With r2SCAN meta-GGA, we obtain for YZr3C3N (space group P4/mmm) a D_calc of 6.36 g/cm³, an E_compound − E_competing phases of 55 meV atom⁻¹, an E_coh of 7.29 eV per atom and a N(EF) of 0.09 per eV per atom. Calculations on Na2(N3)(OCN) (space group R3m) with r2SCAN meta-GGA yield a D_calc of 1.91 g/cm³, an E_compound − E_competing phases of 134 meV atom⁻¹ and an E_coh of 4.55 eV per atom. With GGA-PBE, we obtain for Ta2Ni (space group I4/mmm) (NM calculation) an average volume per atom of 15.8 Å3/atom. As measured, Ta2Ni (I4/mcm) has a volume of 15.55 Å³/atom (diffraction). With GGA-PBEsol, we obtain for δ-HfN ((001) biaxial strain, ε∥ = +3%, ε⊥ = 0) a lowest Γ-point phonon frequency excluding acoustic modes (imaginary reported as negative) of 418.6 cm^-1, a basal-plane ρe-ph at 300 K of 17.06 μΩ·cm, an e-ph resistivity at 300 K (I ∥ c) of 12.63 μΩ·cm, an e-ph coupling constant of 0.880 and an electronic mean free path ℓ at 300 K of 4.597 nm. Experimentally, unstrained HfN (rock-salt, Fm-3m) has a resistivity of 33 μΩ cm (bulk, approximate). With PBEsol+DMFT at 600 K with a fixed double counting, we obtain for Nb2CoB2 (space group P4/mbm) (double counting: fixed, kelvin: 600) a magnetic-ion contribution to the states at the poorer edge of the DMFT gap (0 if there is no gap or a wide band sets it) of 0.0 %. With phonons alone in r2SCAN, at 300 K, we obtain for La2Ni2I (space group Ama2) an electron mean free path at 300 K of 2.7 nm. With r2SCAN meta-GGA, we obtain for double perovskite Sr2ZnTeO6 (space group I4/m) a D_calc of 6.14 g/cm³, an E_compound − E_competing phases of 6 meV atom⁻¹ and an E_coh of 4.67 eV per atom. Calculations on a sheet of TlGaSeTe (space group R3m) (1L) with MACE-MPA-0+D3(BJ) (machine-learned potential) yield a cleavage energy Ecl of 0.44 J/m². Calculations on α-rhombohedral B with PBE+D3 yield an average volume per atom of 7.2 Å3/atom. When B (R-3m) is measured, the volume is 7.32 Å³/atom (diffraction). With r2SCAN meta-GGA, we obtain for NaEuTiO4 (space group P4/nmm) a D_calc of 5.38 g/cm³ and an E_coh of 5.75 eV per atom. Calculations on the (110) surface of fergusonite YNbO4 (space group C2/c) (9.5 Å film) with GGA-PBE yield an E_vac − E_VBM of 5.29 eV. With GGA-PBE, we obtain for TbRhSn (space group P-62m) an enthalpy of formation of -0.88 eV per atom. With r2SCAN+rVV10, we obtain for RuPo2 (space group Pbcn) an enthalpy of formation of -0.04 eV per atom. Calculations on WO2Cl2 (space group Pmc21) with r2SCAN+rVV10 yield a net magnetic moment μ of 0.00 μB per atom. With r2SCAN meta-GGA, we obtain for NaPF6 (space group Fm-3m) a D_calc of 2.39 g/cm³, an E_compound − E_competing phases of 8 meV atom⁻¹ and an E_coh of 4.17 eV per atom. In the lab, it shows a density of 2.505 g/cm³ (cubic). With r2SCAN meta-GGA, we obtain for HfWO5 (space group I4mm) (under 4 GPa) a theoretical lowest direct bandgap of 2.024 eV. Calculations on Na5Mn6Sb4As2 (space group I4/mmm) with GGA-PBE yield a D_calc of 4.69 g/cm³, an E_compound − E_competing phases of 31 meV atom⁻¹, an E_coh of 2.91 eV per atom and a N(EF) of 0.15 per eV per atom. With GGA-PBEsol, we obtain for Sr4SeO3 (space group Pm-3m) a relative permittivity εr (electronic contribution, averaged over directions) of 4.521, a directionally averaged long-wavelength refractive index of 2.126 and an optical birefringence (extraordinary minus ordinary) of 0.000. With SevenNet-l3i5 (machine-learned potential), we obtain for NaInF2 (space group R-3m) an average volume per atom of 16.6 Å3/atom. With r2SCAN+U, we obtain for AgFe2OF5 (space group Pmma) a D_calc of 4.62 g/cm³. With GGA-PBEsol, we obtain for face-centered cubic La (ε_biax = +1% in the (001) plane) (remark: doubtful) a resistivity ρ at 300 K of 92.2 μΩ·cm. In the lab, unstrained La (fcc, Fm-3m) shows a resistivity of 65 μΩ cm (273.15 K, ideal resistivity, impurity part subtracted). Calculations on CsBiSiS4 (space group P21/c) with r2SCAN+rVV10 yield a net magnetic moment μ of 0.00 μB per atom. Calculations on ZnFe2TcO6 (space group R3) with r2SCAN meta-GGA yield a theoretical Eg of 1.03 eV. With GGA-PBEsol, we obtain for Ni3Pd (space group P63/mmc) a net magnetic moment μ of 0.59 μB per atom. When Ni0.75Pd0.25 (alloy, Fm-3m) is measured, the saturation moment per atom is 0.59 μB.